First-principles data

Crystal & Space group & System & Functional & Remark & Result & observed \\
\hline
Cs$_{2}$BiBr$_{5}$ & Pnma & - & r²SCAN+rVV10 & - & V/N 37.0 A^3/atom & - \\
AuSBr7 & Cm & - & r²SCAN+rVV10 & - & density ρ 4.48 g/cc; energy relative to the most stable decomposition products 31 meV per atom; cohesive energy per atom 1.99 eV atom⁻¹ & - \\
HgF & I4/mmm & - & DFT-HSE06 & - & calculated E$_{g}$^dir 3.57 eV & - \\
Yb2Pd3Ge5 & Ibam & - & DFT-r2SCAN & - & density ρ 9.23 g/cc; energy relative to the most stable decomposition products 4 meV per atom; cohesive energy per atom 4.24 eV atom⁻¹; DOS at the Fermi level 0.48 per eV per atom & density 9.23 g/cm³ (U2Co3Si5 type, 298 K, X-ray density, powder XRD Rietveld) \\
TmZrPd$_{4}$Sn$_{2}$ & R-3m & - & DFT-PBE & - & density ρ 10.22 g/cc; energy relative to the most stable decomposition products 10 meV per atom; DOS at the Fermi level 0.46 per eV per atom & - \\
SrMnAs2 & P4/nmm & - & DFT-r2SCAN & - & maximum magnetic moment on an individual atom 3.88 Bohr magnetons; magnetisation μ$_{0M}$ 0.00 T; magnitude of the spin polarization at the Fermi level 0.0 %; min(E$_{non}$-FM) − E$_{FM}$ -501 meV per magnetic atom & - \\
In$_{3}$AlO$_{6}$ & R3 & - & DFT-r2SCAN & - & ΔE$_{f}$ -2.15 eV atom⁻¹ & - \\
PbVO3 & Pnma & - & r²SCAN+U & - & maximum magnetic moment on an individual atom 0.79 Bohr magnetons; magnetisation μ$_{0M}$ 0.00 T; min(E$_{non}$-FM) − E$_{FM}$ -33 meV per magnetic atom & - \\
Fe$_{2}$CrSe$_{4}$ & P-1 & - & DFT-r2SCAN & - & density ρ 5.78 g/cc; cohesive energy per atom 3.76 eV atom⁻¹ & - \\
PdBr2 & P21/c & - & DFT-HSE06 & - & calculated E$_{g}$^dir 1.92 eV & - \\
Rb$_{2}$(NO$_{2}$)Br & C2 & - & DFT-r2SCAN & - & ΔE$_{f}$ -1.30 eV atom⁻¹ & - \\
CoAl & Pm-3m & on the lattice of IrAl & DFT-PBE & - & net magnetic moment μ 0.05 μB per atom & - \\
GaSe & P-6m2 & sheet, 3 layers & PBE+D3(BJ) & - & energy of cleavage 0.31 J/m² & - \\
zinc-blende ZnSe & F-43m & +0.75% biaxial strain in the (001) plane & PW91 & - & V/N 23.7 A^3/atom & unstrained ZnSe (F-43m): volume 22.76 Å³/atom (diffraction) \\
cubic K3Bi & Fm-3m & - & DFT-PBEsol & without LO-TO splitting & highest optical phonon frequency at Γ 112 cm-1 & - \\
Li5Ni3N3 & P-62m & - & DFT-PBE & - & density ρ 3.27 g/cc; energy relative to the most stable decomposition products -54 meV per atom; cohesive energy per atom 3.84 eV atom⁻¹; DOS at the Fermi level 0.33 per eV per atom & - \\
Pt$_{2}$SeTe & - & free-standing 2D crystal, two layers, parallel, Se over Te & PBE+D3(BJ) & - & unit cell dimension a 3.882 Å; mean nearest-neighbour distance 2.531 Å; vertical distance between the top and bottom atoms 10.72 Å; vertical separation of the two layer centers 6.830 Å & - \\
MnFeCoIr & F-43m & - & DFT-r2SCAN & - & maximum magnetic moment on an individual atom 3.49 Bohr magnetons; magnetisation μ$_{0M}$ 2.04 T; magnitude of the spin polarization at the Fermi level 95 %; min(E$_{non}$-FM) − E$_{FM}$ 73 meV per magnetic atom & - \\
Cs$_{2}$Pd$_{3}$Hg$_{4}$Pb & R-3m & (0001) surface & DFT-r2SCAN & - & surface energy σ 0.07 J/m² & - \\
PbCN2 & R-3m & - & DFT-PBEsol & - & calculated min. direct gap 2.107 eV & - \\
Na2O2 & P63/mmc & - & the Bethe-Salpeter equation (on r²SCAN's bands) & - & E$_{b}$^BSE (lowest singlet exciton) 2.405 eV; energy of the first bright exciton relative to the lowest singlet exciton 0.000 meV; total oscillator strength of the lowest bright exciton 0.17 per nm³; E(S$_{1}$) − E(T$_{1}$) 1077.6 meV & - \\
LiMnNb$_{2}$O$_{6}$ & R3 & - & DFT-r2SCAN & - & density ρ 5.14 g/cc; cohesive energy per atom 6.06 eV atom⁻¹; DOS at the Fermi level 0.23 per eV per atom & - \\
B2 MgAg & Pm-3m & - & PBE+D4 & - & electronic DOS in a window of about ±0.2 eV centered on the Fermi energy 0.288 states/eV per atom; average Fermi velocity 12.86 10⁵ m/s; orientationally averaged unscreened plasma frequency 8.493 eV; ρ × λ (directional average) 9.161 10⁻¹⁶ Ω m² & - \\
GaTeI & Pnnm & - & r²SCAN+rVV10 & - & net magnetic moment μ 0.00 μB per atom & - \\